DFT results

formula  symmetry  case  method  remark  result  experiment
Sr3BN3  P4/mmm  B on N's site, site 2g at 0 0 0.34  r2SCAN with HSE06 band edges  further charges may be stable  (2-/1-) double acceptor level above the valence band 0.84 eV; (2-/1-) double acceptor level below the conduction band 0.48 eV  -
hexagonal KErS₂  P6₃/mmc, No. 194  -  PET-OMat-S (machine-learned potential)  -  cell volume per atom 25.7 Å³/atom  KErS2 (R-3m): volume = 25.17 Å³/atom (296 K, diffraction)
BaGeO₃ (001) (P2₁2₁2₁)/Si₃N₄ (112̄0) (P6₃/m) interface  -  -  r2SCAN+rVV10 with HSE06 band edges  -  ΔEv (film relative to the substrate) -3.03 eV; ΔEc (film relative to the substrate) -3.32 eV  -
rhombohedral HgMn₃O₇  R3̄, No. 148  -  hybrid DFT (HSE06)  -  maximum absolute site-projected moment within Mn spheres 2.61 Bohr magnetons  -
Sc4SiSe3  I4/mmm  +2% uniaxial strain along [100]  DFT (PBEsol)  -  lowest ω_opt(Γ) (< 0 if imaginary) 91.82 cm-1  -
RbCu2RhCl8  P-3  -  r2SCAN+rVV10  -  total magnetic moment per atom 0.17 μB per atom  -
KHg2RuCl8  P-1  -  r2SCAN+rVV10 shifted to the HSE06 gap  -  long-wavelength limit of the optical refractive index n∞ 1.95; high-frequency dielectric constant 3.79; n(589 nm) 2.03; long-wavelength Δn 0.141; birefringence at a wavelength of 589 nm 0.164; direct absorption edge (α = 1 μm⁻¹) 2.28 eV  -
cubic ZnSc₂Se₄  Fd3̄m, No. 227  -  TASK  -  theoretical band-gap energy 1.07 eV  band gap = 1.35 eV (powder, diffuse reflectance)